DFT results

Q: What does DFT-r2SCAN give for CaCeTiN$_3$ in C2/c?
A: The enthalpy of formation is -1.60 eV atom⁻¹.

Task: estimate the r2SCAN+U result for MnWO4 in P2/c.
Answer: enthalpy of formation -2.25 eV atom⁻¹
In the lab, it shows a formation enthalpy of -1305.4 kJ/mol (298 K).

Task: estimate the MACE-MPA-0 (machine-learned potential) result for MgPbTi$_2$O$_6$ in Pmm2.
Answer: enthalpy of formation -2.70 eV atom⁻¹

Q: What does DFT-r2SCAN give for PdAuCuZn in Pmmm?
A: The enthalpy of formation is -0.32 eV atom⁻¹.

Task: estimate the LAK result for Hf$_2$RhZn in Fm-3m (remark: doubtful: it includes the strain energy of another functional's geometry).
Answer: enthalpy of formation -0.45 eV atom⁻¹

Q: What does DFT-r2SCAN give for Nb$_2$Ti$_2$CN$_3$ in P2/m?
A: The enthalpy of formation is -1.33 eV atom⁻¹.

Q: What does r2SCAN+rVV10 give for WO$_2$ in Fm-3m (remark: doubtful: it includes the strain energy of another functional's geometry)?
A: The enthalpy of formation is -1.61 eV atom⁻¹.
When WO2 (P21/c) is measured, the formation enthalpy is -589.9 kJ/mol.

Q: What does PET-OMat-S+D3(BJ) (machine-learned potential) give for WMo$_2$S$_4$Te$_2$ in Cm?
A: The enthalpy of formation is -0.74 eV atom⁻¹.

Q: What does DFT-r2SCAN give for Hf4GeC2As in P-6m2?
A: The enthalpy of formation is -0.99 eV atom⁻¹.

Q: What does DFT-r2SCAN give for Nb$_2$CuSi$_2$ in Immm?
A: The enthalpy of formation is -0.55 eV atom⁻¹.

Task: estimate the DFT-r2SCAN result for HfTi$_2$N$_3$ in Immm.
Answer: enthalpy of formation -1.90 eV atom⁻¹

Task: estimate the DFT-r2SCAN result for LaMgIn$_5$ in P4/mmm.
Answer: enthalpy of formation -0.35 eV atom⁻¹

Q: What does optB86b-vdW give for La$_2$AsBi in R-3m?
A: The enthalpy of formation is -1.32 eV atom⁻¹.

Task: estimate the DFT-r2SCAN result for Y2Pd4GaGe3 in P-4m2.
Answer: enthalpy of formation -0.84 eV atom⁻¹

Task: estimate the rMS-RPBEl result for YSeF in P-6m2 (remark: doubtful: it includes the strain energy of another functional's geometry).
Answer: enthalpy of formation -2.77 eV atom⁻¹

Q: What does MACE-MPA-0 (machine-learned potential) give for La$_3$YAl$_2$O$_9$ in P3m1?
A: The enthalpy of formation is -3.08 eV atom⁻¹.

Q: What does AM05 give for KInSe$_2$ in C2/c?
A: The enthalpy of formation is -0.89 eV atom⁻¹.

Q: What does DFT-PBEsol give for Li2CaMgBr6 in R3?
A: The enthalpy of formation is -1.80 eV atom⁻¹.

Q: What does DFT-r2SCAN give for Ba$_3$Ag$_3$In$_2$ in Cmcm?
A: The enthalpy of formation is -0.36 eV atom⁻¹.

Task: estimate the DFT-r2SCAN result for Mo$_2$Ni$_5$Pt$_5$ in C2/m.
Answer: enthalpy of formation -0.15 eV atom⁻¹

Task: estimate the r2SCAN+rVV10 result for Ag$_2$HgSiTe$_4$ in I-4.
Answer: enthalpy of formation -0.10 eV atom⁻¹

Task: estimate the DFT-r2SCAN result for MgMo4Ir5 in P4/mmm.
Answer: enthalpy of formation -0.33 eV atom⁻¹

Task: estimate the PET-OMat-S (machine-learned potential) result for BaAg$_2$Pd in Cmcm.
Answer: enthalpy of formation -0.30 eV atom⁻¹

Q: What does DFT-r2SCAN give for ordered Ba$_{0.75}$Sr$_{0.0625}$Ca$_{0.1875}$ in P4/mmm?
A: The enthalpy of formation is 0.01 eV atom⁻¹.

Task: estimate the AM05 result for Ca$_2$TiSe$_4$ in Cmmm (remark: doubtful: it includes the strain energy of another functional's geometry).
Answer: enthalpy of formation -1.55 eV atom⁻¹

Task: estimate the r2SCAN+rVV10 result for HgSb$_2$O$_6$ in P-31m.
Answer: enthalpy of formation -1.34 eV atom⁻¹

Q: What does DFT-r2SCAN give for LuFe2Si2 in I4/mmm?
A: The enthalpy of formation is -0.56 eV atom⁻¹.

Q: What does r2SCAN+D3(BJ) give for CuAu$_3$F$_8$ in C2/m?
A: The enthalpy of formation is -1.14 eV atom⁻¹.

Task: estimate the DFT-r2SCAN result for SrIrPdGa$_2$ in P4/nmm.
Answer: enthalpy of formation -0.70 eV atom⁻¹

Q: What does DFT-r2SCAN give for TiRh$_6$Ga in P4/mmm?
A: The enthalpy of formation is -0.51 eV atom⁻¹.

Q: What does rVV10 give for CaTl$_2$Br$_4$ in C2/m (remark: doubtful: it includes the strain energy of another functional's geometry)?
A: The enthalpy of formation is -1.60 eV atom⁻¹.

Q: What does DFT-r2SCAN give for Mg2PbGeAs4 in I-4?
A: The enthalpy of formation is -0.32 eV atom⁻¹.